Calculated properties

r2SCAN meta-GGA gives NdPt (space group Pnma) an atomic volume of 24.1 Å³/atom. When NdPt (Cmcm) is measured, the volume is 23.51 Å³/atom (diffraction). r2SCAN meta-GGA predicts that the (102) surface of RbSrNb2O6 (space group P4/mmm) has a specific surface energy of 1.16 J/m². r2SCAN meta-GGA gives Nb₂WZn (space group P4/mmm, tetragonal) a 11 component of the elastic stiffness tensor in Voigt notation of 321 GPa, a 12 component of the elastic stiffness tensor in Voigt notation of 148 GPa, a 13 component of the elastic stiffness tensor in Voigt notation of 138 GPa, a 33 component of the elastic stiffness tensor in Voigt notation of 253 GPa, a 44 component of the elastic stiffness tensor in Voigt notation of 86.0 GPa and a 66 component of the elastic stiffness tensor in Voigt notation of 96.7 GPa. PBE0-1/3 gives As at the Se position in Mg₄SeTe₃ (space group R3m, rhombohedral) (1 in 4) (remark: doubtful) a computed widest band gap in the vicinity of the Fermi level of 2.042 eV. r2SCAN meta-GGA gives MoRh2Pd (space group Pmmn) a real relative permittivity (n² − k²) at 633 nm of 4.5 and an absorptive part ε2 of the complex permittivity for 633 nm light of 51. r2SCAN+rVV10 predicts that Fm-3m NbC(100) on Fm-3m MgO(100) has a shortest interfacial contact distance of 2.83 angstrom and an interfacial dipole energy of 0.682 eV. r2SCAN with HSE06 band edges predicts that interstitial H in θ-Al2O3 (space group C2/m) has a (+/-) thermodynamic transition level above the valence band edge of 4.34 eV and a (+/-) thermodynamic transition level below the conduction band edge of 2.22 eV. HSE06 hybrid DFT gives KCuP₂Se₅ (space group P2₁/c, monoclinic) a computed energy gap of 2.32 eV. r2SCAN+U gives Mg₂FeIrO₆ (space group R3, rhombohedral) an electronic density of states N(EF) with SO coupling of 0.06 per eV per atom. r2SCAN meta-GGA predicts that the (101) surface of anatase TiO2 (space group I41/amd) (ending in O over Ti) has a Δz of surface O (positive away from the slab center) of -0.02 angstrom. r2SCAN meta-GGA predicts that BaPd₅Ge₃ (space group Cmcm, orthorhombic) has a bare plasma frequency ωpl of 3.15 eV, a root mean square (RMS) electron velocity on the Fermi surface of 4.23 ×10⁵ m/s, a ρ0λ product of 22.4 ×10⁻¹⁶ Ω m², a lowest plasma frequency ωp of 2.71 eV, a largest principal plasma frequency of 3.67 eV and a ρλ along the most favorable axis of 17.9 ×10⁻¹⁶ Ω m². LC-ωPBE gives Hf₂GePtS₈ (space group C2/m, monoclinic) (on the lattice of Hf2SnPtS8) a computed Eg (direct) of 5.707 eV. r2SCAN+rVV10 predicts that an amorphous solid of 66.8% SiO2, 33.2% Li2O by moles (remark: a learned potential made the glass) has a mass density of 2.34 g/cm3. r2SCAN+rVV10 predicts that the Mg₂Cd₂Te₃Se (100) surface (space group C2, monoclinic) (outermost layer Mg (out of MgCd), subsurface TeSe, MgCd and 2 Te, from the bulk band edges) has a valence band maximum below the vacuum level of 6.90 eV. MS-B86bl gives CrCdO6I (space group P312) a magnetic moment of 0.33 μB per atom. r2SCAN meta-GGA gives Cs2BaPbSb2 (space group Pmc21) a r²SCAN bandgap excluding SOC of 0.54 eV. r2SCAN meta-GGA predicts that Cu₇Co (space group Fm-3m, cubic) (on the lattice of Rh7Co) has a lowest optical-branch frequency at the BZ center (negative for an imaginary mode) of 90.06 cm-1. r2SCAN+rVV10 predicts that CsZnIn₂Cl₅ (space group I4/mcm, tetragonal) has a nearest-neighbour Zn–Cl distance of 2.27 angstrom, a nearest-neighbour In–Cl distance of 3.12 angstrom and a nearest-neighbour Cs–Cl distance of 3.52 angstrom. MACE-MPA-0 (machine-learned potential) predicts that In₃Sn₂ (space group P-3m1, trigonal) has a lowest optical-branch frequency at the BZ center (negative for an imaginary mode) of 42.47 cm-1. r2SCAN-L predicts that V2NiSi2 (space group P4/mbm) has an atomic volume of 12.5 Å³/atom. r2SCAN+rVV10 gives C₁₄H₉CuNO₅ (space group P2₁, monoclinic) a distance to the convex hull of 222 meV per atom, a crystal binding energy relative to isolated atoms of 5.38 eV/atom and a ρ of 1.97 g/cm3. G₀W₀@r2SCAN, with the vacuum from r2SCAN predicts that the ZnIn₂GeN₄ (010) surface (space group Pc, monoclinic) has a G0W0 ionization potential of the most stable surface of 6.20 eV and an E_vac − E_CBM (G0W0, most stable face) of 4.58 eV. r2SCAN+rVV10 with HSE06 band edges gives rhenium(0001)/aluminum nitride (11−20) an n-type barrier height of 2.85 eV. r2SCAN+U gives Ca₂NbWO₆ (space group P2₁/c, monoclinic) (at 300 K) a Λ_median of heat-carrying phonons of 34 nm, a median velocity of the phonons responsible for heat conduction of 3.3 km s⁻¹ and a median phonon lifetime (heat-carrying modes) of 8.7 ps.